DFT results

According to PBE+D3, beryllonite (NaBePO4) (P21/c) (remark: of the electrons alone, at long wavelengths) has an index of refraction of 1.60 and a birefringence δ of 0.0115. When NaBePO4 (P21/c) is measured, the refractive index is 1.558 (beryllonite, at 589 nm, single listed index) and the size of the birefringence is 0.009 (beryllonite, single crystal, at 589 nm).
At the r2SCAN meta-GGA level, dineptunium pentoxide (C2/c, no. 15) shows a V/N of 16.2 Å³/atom.
According to r2SCAN meta-GGA, cadmium metaarsenate (P-31m, no. 162) has a density ρ of 5.97 g/cm³, an energy relative to the most stable decomposition products of -65 meV/atom and a crystal binding energy relative to isolated atoms of 4.06 eV atom⁻¹.
At the r2SCAN meta-GGA level, the Pt-Pd-Sn compound Pt2PdSn (P4/mmm, no. 123) shows an E_form of -0.45 eV atom⁻¹.
At the r2SCAN meta-GGA level, the Ca-Ni compound Ca4Ni (Pm-3m, no. 221) shows an interband part of Im ε(ω) at a photon energy of 0.5 eV of 40, an interband part of Im ε(ω) at a photon energy of 0.75 eV of 61, an interband part of Im ε(ω) at a photon energy of 1 eV of 34, an interband part of Im ε(ω) at a photon energy of 1.25 eV of 19, an interband part of Im ε(ω) at a photon energy of 1.5 eV of 13 and an interband part of Im ε(ω) at a photon energy of 2 eV of 8.3.
According to GGA-PBEsol, ordered Cs0.75Rb0.25MgBi (I4mm, no. 107) (remark: doubtful) has a mean electronic dielectric constant ε_∞ of 9.635 and a long-wavelength refractive index n_∞ averaged over polarisation directions of 3.104.
According to r²SCAN+U, hexagonal BaFeO3 has a mean Bader effective charge Q_B of Ba of 1.60 e, a mean Bader effective charge Q_B of Fe of 1.93 e and a mean Bader effective charge Q_B of O of -1.18 e.
According to r2SCAN meta-GGA, the Ca-Cd compound CaCd2 (Imma, no. 74) has a calcium 3d density of states at the Fermi energy per eV per calcium atom of 0.69 and a cadmium 4d density of states at the Fermi energy per eV per cadmium atom of 0.005.
According to r²SCAN+rVV10, lead sulfide (Pb2S) (Pmma, no. 51) has a magnetization M of 0.00 Bohr magnetons per atom.
According to r2SCAN meta-GGA, magnesium beryllium aluminum boride (MgBeAl3B7) (P-6m2, no. 187) has a density ρ of 2.95 g/cm³, an energy relative to the most stable decomposition products of 117 meV/atom, a crystal binding energy relative to isolated atoms of 4.98 eV atom⁻¹ and a DOS at the Fermi level of 0.15 per eV per atom.
At the HSE06+SOC level, holes in Mg3MoO6 (R-3) (remark: The holes are so heavy that they may hop rather than move in bands, which the calculation assumes) shows a (S²σ/τ)_max at T = 300 K of 14 ×10¹⁰ W/(m K² s), a (S²σ/τ)_max at T = 600 K of 19 ×10¹⁰ W/(m K² s) and a (S²σ/τ)_max at T = 900 K of 21 ×10¹⁰ W/(m K² s).
At the HSE06 hybrid DFT level, ordered ZnSn0.5Si0.5As2 (I-42m, no. 121) shows a length of lattice vector a of 5.710 Å, a lattice parameter c of 11.50 Å, a density ρ of 5.114 g/cm³, an average nearest-neighbor distance of 2.429 Å, a shortest Zn nearest-neighbour distance of 2.457 Å and a d_max from Zn to its first coordination shell of 2.457 Å.
According to GGA-PBEsol, Nb6WMo5 (Immm) has a V/N of 16.3 Å³/atom.
According to r2SCAN meta-GGA, BrH2LaS2 (P21/m, no. 11) has an energy separation ΔE to the next valence band of 0.26 eV.
According to r2SCAN meta-GGA, strontium gallium sulfide (Cccm, no. 66) (at 300 K) has a third-order anharmonic force in classically sampled thermal configurations as a percent of the harmonic force of 17, a percentage contribution of four-phonon processes to the scattering of heat-carrying phonons of 7 and a wave-like tunneling share of κ_L in percent of 4.
According to r2SCAN meta-GGA, ordered Hf0.4Zr0.2Ti0.4OsIrAl (32-1) (C2, no. 5) (remark: may be polar) has an E_surf of 2.72 J m-2.
According to r²SCAN+rVV10, S3SbTl3 (R3m, no. 160) has an ab-plane hole mass of 1.1 m0 and a hole effective mass along [001] of 0.44 m0. In the lab, it shows a hole mass of 0.196 m_e (light holes, 10 K, from exciton line shapes in wavelength-modulated reflection) and a hole mass of 0.88 m_e (heavy holes, 10 K, from exciton line shapes in wavelength-modulated reflection).
At the r2SCAN meta-GGA level, V4Pd5Pt4 (I4/m) shows a DOS at E_F with SOC of 0.78 per eV per atom.
At the r2SCAN meta-GGA level, the Zr-Ir-Zn compound Zr3Ir2Zn3 (P-62m, no. 189) shows a spectral reflectance R(λ) at 450 nm of 57 %, a spectral reflectance R(λ) at 550 nm of 52 %, a spectral reflectance R(λ) at 633 nm of 57 % and a spectral reflectance R(λ) at 650 nm of 57 %.
According to r2SCAN meta-GGA, CaCrCoC2 (I-4m2) (spins up-up-down) (remark: doubtful) has a magnetization M of 0.10 Bohr magnetons per atom.
At the r2SCAN meta-GGA level, N3Nb2S3Sc4 (C2/c, no. 15) shows a V/N of 13.9 Å³/atom.
According to r2SCAN meta-GGA, the La-Co-Ga compound LaCoGa (Pnma, no. 62) has a lanthanum electric field gradient (V_zz) of -8.94 ×10²¹ V/m², a lanthanum electric field gradient (EFG) asymmetry parameter of 0.86, a magnitude of e²qQ/h at the La site of 44.5 MHz, a maximum lanthanum nuclear quadrupole resonance (NQR) frequency of 8.78 MHz, a cobalt electric field gradient (V_zz) of 2.39 ×10²¹ V/m² and a cobalt electric field gradient (EFG) asymmetry parameter of 0.13.
According to r²SCAN+U, thallium silver plutonium chloride (TlAgPuCl5) (C2/c, no. 15) has a V/N of 30.9 Å³/atom.
According to r2SCAN meta-GGA, the Sc-Os-Pt compound Sc8OsPt2 (C2/m, no. 12) has a bulk modulus of 96 GPa.